Crystal	Symmetry	System	experimental value	Functional	Remark	Result
monoclinic PdAu$_{2}$Sn$_{4}$	C2/m	-	-	r²SCAN	-	zz component of the Pd electric-field-gradient tensor in its principal axis system -3.46 ×10²¹ V/m²; palladium electric field gradient (EFG) asymmetry parameter 0.38; magnitude of e²qQ/h at the Pd site 55.2 MHz; position of the highest-frequency peak in the palladium NQR spectrum 16.1 MHz
BiScTe3	R3m	Te vacancy, site 3a at 0 0 0.82	-	r2SCAN+rVV10 with HSE06 band edges	further charges may be stable	double donor level (+2/+1) above E$_{v}$ 1.23 eV; double donor level (+2/+1) below E$_{c}$ 0.06 eV; donor level (+1/0) above E$_{v}$ 1.27 eV; donor level (+1/0) below E$_{c}$ 0.02 eV
Sc2PdCu2	P4/mbm	-	-	r²SCAN	-	Cu–Cu nearest-neighbor distance 2.39 Å; shortest Sc–Cu bond length 2.61 Å; shortest Pd–Cu bond length 2.74 Å
hexagonal SnBeSeTe	P6$_{3}$mc	-	-	BEEF-vdW	-	theoretical minimum direct band gap 1.918 eV
monoclinic RbHSO$_{4}$	Pc	Rb$_\text{i}$, under the most favorable growth conditions for the defect	-	r2SCAN with HSE06 band edges	further charges may be stable	defect formation enthalpy with the Fermi energy at midgap 2.77 eV
monoclinic SF$_{4}$	P2/c	-	-	r2SCAN+rVV10	-	V/N 16.0 Å³ per atom
orthorhombic LaRhO$_{3}$	Imma	-	-	r²SCAN	-	zz component of the La electric-field-gradient tensor in its principal axis system -15.5 ×10²¹ V/m²; lanthanum electric field gradient (EFG) asymmetry parameter 0.81; magnitude of e²qQ/h at the La site 77.1 MHz; position of the highest-frequency peak in the lanthanum NQR spectrum 15.4 MHz; zz component of the Rh electric-field-gradient tensor in its principal axis system -3.37 ×10²¹ V/m²; rhodium electric field gradient (EFG) asymmetry parameter 0.85
orthorhombic SrTeO$_{4}$	Pbcn	v$_\text{O}$, on the 8d position, fractional coordinates 0.21, 0.33, 0.13	-	r2SCAN with HSE06 band edges	further charges may be stable	no. of unpaired electrons for defect charge +2 0.00; no. of unpaired electrons for defect charge +1 1; no. of unpaired electrons for defect charge 0 0.00
monoclinic Rb$_{2}$U$_{2}$SnSe$_{6}$	C2/m	-	-	r2SCAN+rVV10	-	number of electrons in occupied 4p states per Rb atom 6.0; normalized first moment of the occupied Rb 4p projected density of states about E$_{F}$ -11.68 eV; number of electrons in occupied 6d states per U atom 2.4; number of electrons in occupied 5f states per U atom 2.9; normalized first moment of the occupied U 5f projected density of states about E$_{F}$ -1.02 eV; number of electrons in occupied 5s states per Sn atom 1.9
trigonal ordered Hg$_{0.5}$Cd$_{0.5}$Te	P3m1	-	-	r²SCAN	-	calculated density 6.66 g/cm³; signed distance to the hull of all other phases (positive above) 9 meV atom⁻¹; E$_{coh}$ 1.89 eV atom⁻¹
tetragonal Ca$_{2}$MgNi$_{4}$As$_{3}$	P$\bar{4}$m2	-	-	r²SCAN	-	E$_{form}$ -0.65 eV atom⁻¹
tetragonal CaPt$_{2}$GaSn (100) surface	P4/nmm	film thickness 8.5 Å	-	PBEsol	-	surface formation energy 1.01 J/m2
MgRuSb	P4/nmm	-	-	r²SCAN	-	product of resistivity and electron mean free path along the least favourable axis 28.2 ×10⁻¹⁶ Ω m²
orthorhombic Ca$_{2}$Ir$_{2}$Pt	Immm	-	-	r²SCAN	-	Re ε$_{r}$ at 633 nm wavelength -0.39; imaginary part of the dielectric function at 633 nm 9.6
tetragonal CH$_{3}$EuO$_{7}$S	P4$_{1}$	-	-	r2SCAN+rVV10	-	number of electrons in occupied 2p states per C atom 1.9; VBM-referenced center of mass of the occupied C 2p partial DOS -5.81 eV; number of electrons in occupied 3p states per S atom 1.2; VBM-referenced center of mass of the occupied S 3p partial DOS -6.14 eV; number of electrons in occupied 2p states per O atom 4.8; VBM-referenced center of mass of the occupied O 2p partial DOS -3.00 eV
monoclinic SiS$_{2}$	P2$_{1}$/c	S$_\text{i}$, under the most favorable growth conditions for the defect	-	r2SCAN+rVV10 with HSE06 band edges	-	defect formation enthalpy with the Fermi energy at midgap 0.96 eV
monoclinic Tl$_{2}$TeI$_{6}$	P2$_{1}$/c	-	optical gap 1.47 eV (optical)	optB86b-vdW	-	theoretical band gap E$_{g}$ 1.41 eV
tetragonal BaCu$_{4}$Al$_{8}$	I4/mmm	-	-	r²SCAN	-	average Bader charge of Ba 0.89 e; average Bader charge of Cu -1.09 e; average Bader charge of Al 0.43 e
trigonal Ti$_{4}$W$_{5}$	P$\bar{3}$m1	+2% equibiaxial strain in (10$\bar{1}$0)	-	EAM (force field)	-	V/N 17.0 Å³ per atom
monoclinic ordered In$_{0.6}$Ga$_{0.4}$P$_{0.2}$As$_{0.8}$	Cm	-	-	PET-OMAD-S (machine-learned potential)	-	bulk modulus 59 GPa
La12Co6Sn	Im-3	-	-	r2SCAN+SOC	-	Co orbital moment for magnetization along the c axis 0.038 Bohr magnetons; local orbital moment on La for spin quantisation along the a axis -0.003 Bohr magnetons; local orbital moment on Co for spin quantisation along the a axis 0.040 Bohr magnetons
Sr2CaSnH2	Cmcm	119Sn Mössbauer spectrum	-	r2SCAN+rVV10	-	Sn isomer shift relative to CaSnO$_{3}$ or SnO$_{2}$ 1.82 mm/s; Mössbauer quadrupole splitting of tin 0.54 mm/s; zz component of the Sn electric-field-gradient tensor in its principal axis system -6.15 ×10²¹ V/m²; tin electric field gradient (EFG) asymmetry parameter 0.60
monoclinic Pd$_{6}$AuIn$_{2}$	C2/m	-	-	PET-OMat-S (machine-learned potential)	-	E$_{form}$ -0.38 eV atom⁻¹
tetragonal Ta$_{2}$MoSi$_{2}$ (100) surface	P4/mbm	film thickness 13.1 Å	-	r2SCAN+SOC	-	surface formation energy 2.52 J/m2
AlSiS	R-3m	-	-	r2SCAN+rVV10	-	basal-plane hole effective mass 0.30 mₑ
monoclinic ordered In$_{0.25}$Al$_{0.75}$N	Cm	-	-	GW (G₀W₀@r2SCAN)	-	theoretical band gap E$_{g}$ 3.94 eV
CuAu-type In$_{0.5}$Ga$_{0.5}$P	-	300 K	-	r²SCAN	-	median phonon mean free path for heat conduction 500 nm; median v$_{g}$ (heat carriers) 2.5 km/s; τ$_{median}$ of heat-conducting phonons 190 ps
Ba2LaPaO6	P21/c	at 300 K	-	r²SCAN	-	κ$_{L}$ 1.9 W/m·K; isotopically pure κ$_{ph}$ 1.9 W/m·K; lattice thermal conductivity at a grain size of 100 nm 1.5 W/m·K; lattice contribution to the thermal diffusivity 0.94 mm²/s; isochoric volumetric heat capacity 2.03 MJ/(m³ K); heat-capacity-weighted anharmonic phonon linewidth as a percentage of frequency 4.7
hexagonal K$_{6}$ZnS$_{4}$	P6$_{3}$mc	-	-	r2SCAN+rVV10 shifted to the HSE06 gap	-	real part of the refractive index at 589 nm with the electric field perpendicular to c 1.96; real part of the refractive index for E ∥ c at 589 nm 1.95
orthorhombic ZnInCrSe$_{4}$	Imma	-	-	r²SCAN	-	V/N 22.9 Å³ per atom
orthorhombic AlAsTe	Pca2$_{1}$	-	-	r²SCAN	-	hull distance 97 meV atom⁻¹; E$_{coh}$ 3.27 eV atom⁻¹; calculated density 5.49 g/cm³; spin-orbit-corrected formation energy per atom -0.350 eV atom⁻¹
monoclinic AgAuP$_{3}$	C2/m	mobile electrons	-	HSE06+SOC	-	peak relaxation-time-normalized power factor at 300 K with S at least 100 μV K⁻¹ in absolute value 3.5 ×10¹⁰ W/(m K² s); peak relaxation-time-normalized power factor at 600 K with S at least 100 μV K⁻¹ in absolute value 9.3 ×10¹⁰ W/(m K² s); peak relaxation-time-normalized power factor at 900 K with S at least 100 μV K⁻¹ in absolute value 33 ×10¹⁰ W/(m K² s)